Computed values

At the MACE-MPA-0 (machine-learned potential) level, VCoCd₂ (P4/mmm) shows a V/N of 16 A^3/atom.
At the mBEEF level, NiAgAs (F4̄3m) shows a V/N of 16 A^3/atom.
At the r2SCAN level, Pd₃PtAg₃ (R3̄) shows a V/N of 16 A^3/atom.
According to HSE06, RbZnAuTe₂ (Cmme) (-2.4% biaxial strain in the (010) plane) has a V/N of 33 A^3/atom.
At the PBEsol level, FeZn6 (Fm-3m) (spins ferromagnetic) shows a V/N of 14 A^3/atom.
According to HSE06, Sc2Cu3In2 (R-3m) has a V/N of 19 A^3/atom.
At the HSE06 level, LaAuSe₂ (Pnnm) shows a V/N of 29 A^3/atom.
At the r2SCAN level, Pt₅GeSb (P4/mmm) shows a V/N of 17 A^3/atom.
At the r2SCAN level, BaMg₂MnH₈ (P4₂/mmc) shows a V/N of 11 A^3/atom.
At the HSE06+D3 level, C₁₀H₂₂Cl₄Se₂Sn (C2/c) (at 0.5 GPa) shows a V/N of 11 A^3/atom. In the lab, C10H22Cl4Se2Sn (C2/c) at ambient pressure shows a volume of 11.67 Å³/atom (120 K, diffraction).
According to r2SCAN, Li₃Lu(BO₃)₂ (P2₁/c) has a V/N of 10 A^3/atom.
At the r2SCAN level, Eu₃S₄ (europium(II,III) sulfide) (I4̄3d) shows a V/N of 23 A^3/atom. Experiment gives it a volume of 20.52 Å³/atom (diffraction).
At the r²SCAN+rVV10 level, Na₃Au₃As₂ (R3̄m) shows a V/N of 22 A^3/atom.
According to HSE06, ErRu2Sn (I4/mmm) has a V/N of 17 A^3/atom.
According to r2SCAN, Sc₄AgIn (C2/m) has a V/N of 22 A^3/atom.
According to WC, MgPtCu₂ (P4/mmm) has a V/N of 13 A^3/atom.
At the HSE12 level, ScMoV₄ (F4̄3m) shows a V/N of 15 A^3/atom.
At the r2SCAN level, Pd6Pt2Al (C2/m) shows a V/N of 15 A^3/atom.
According to PET-OMAD-S (machine-learned potential), LuPd₃Au (P1̄) has a V/N of 17 A^3/atom.
According to r2SCAN, ordered AlP₀.₂₅As₀.₂₅Sb₀.₅ (I4̄) has a V/N of 25 A^3/atom.
According to r2SCAN, UCuGe (P-6m2) has a V/N of 20 A^3/atom.
At the r2SCAN level, body-centered cubic tungsten (-2.25% uniaxial strain along [111]) shows a V/N of 16 A^3/atom. Measurements on unstrained W (Im-3m) find a volume of 15.85 Å³/atom (diffraction).
According to r2SCAN, TaVW (Imma) has a V/N of 16 A^3/atom.
According to HSE06, YIr₃AlB (P6₃/mmc) has a V/N of 15 A^3/atom.
At the r2SCAN level, BaAg2CuF6 (P21/c) shows a V/N of 16 A^3/atom.
According to SevenNet-l3i5 (machine-learned potential), ordered Ba₀.₅Sr₁.₅Au₂Sn (C2) has a V/N of 29 A^3/atom.
According to PBEsol, LaRhNiSnSb (P4/nmm) (-2% biaxial strain in the (100) plane) has a V/N of 20 A^3/atom.
At the r2SCAN level, ordered AlP₀.₅As₀.₃₇₅Sb₀.₁₂₅ (P3m1) (-2.25% uniaxial strain along [11-20]) shows a V/N of 22 A^3/atom.
At the r2SCAN level, NaCd₂GaSe₄ (I4̄2m) shows a V/N of 28 A^3/atom.
According to r2SCAN, Ba₃Ge₂Bi (Pmc2₁) has a V/N of 38 A^3/atom.
At the r²SCAN+rVV10 level, rock-salt ScP (Fm-3m) shows a V/N of 19 A^3/atom. Experimentally, it has a volume of 18.74 Å³/atom (diffraction).
According to r2SCAN, orthorhombic barium indate (+1.2% uniaxial strain along [100]) has a V/N of 17 A^3/atom. In experiments on unstrained Ba2In2O5 (Ima2), the volume is 16.97 Å³/atom (diffraction).